Formula & Symmetry & Method & Remark & Bulk over shear modulus & Longitudinal sound speed [km/s] & Transverse sound speed [km/s] & Mean sound speed [km/s] & Debye temperature [K] & Minimum lattice thermal conductivity [W/(m K)] & experiment \\
\hline
YMnFeP2 & I-4m2 & DFT (r2SCAN) & metallic, and in good metals electrons carry most of the heat & 1.29 & 5.62 & 3.47 & 3.83 & 464 & 1.2 & - \\
ScTiNi & Pnma & DFT (r2SCAN) & metallic, and in good metals electrons carry most of the heat & 2.63 & 5.83 & 2.93 & 3.28 & 382 & 0.99 & - \\
Ti₄W₂Al₃C₃ & C2/c & DFT (r2SCAN) & metallic, and in good metals electrons carry most of the heat & 1.37 & 7.13 & 4.33 & 4.79 & 600 & 1.6 & - \\
Ag₄SbSe₄ & C2/m & r2SCAN+rVV10 & metallic, and in good metals electrons carry most of the heat & 1.56 & 2.39 & 1.40 & 1.56 & 165 & 0.37 & - \\
GeSb₂Te₄ & R3m & r2SCAN+rVV10 & - & 1.49 & 3.13 & 1.86 & 2.06 & 195 & 0.39 & GeSb2Te4 (trigonal layered septuple-layer structure with Ge/Sb site disorder, R-3m): Debye temperature 164 K (single crystal, calorimetric, low-temperature heat capacity fit) \\
Pr₂Zn₆Ge₃ & P-62m & DFT (r2SCAN) & metallic, and in good metals electrons carry most of the heat & 1.47 & 4.75 & 2.84 & 3.14 & 352 & 0.82 & - \\
La₂NSe & R-3m & DFT (r2SCAN) & metallic, and in good metals electrons carry most of the heat & 2.04 & 4.86 & 2.65 & 2.95 & 309 & 0.70 & - \\
cubic ZrO₂ & Fm-3m & DFT (r2SCAN) & - & 2.22 & 8.14 & 4.32 & 4.83 & 647 & 1.9 & ZrO2 (phase not stated): longitudinal speed of sound 7020 m/s (ceramic, sample density 5.70 g/cm3), transverse speed of sound 3660 m/s (ceramic, sample density 5.70 g/cm3) \\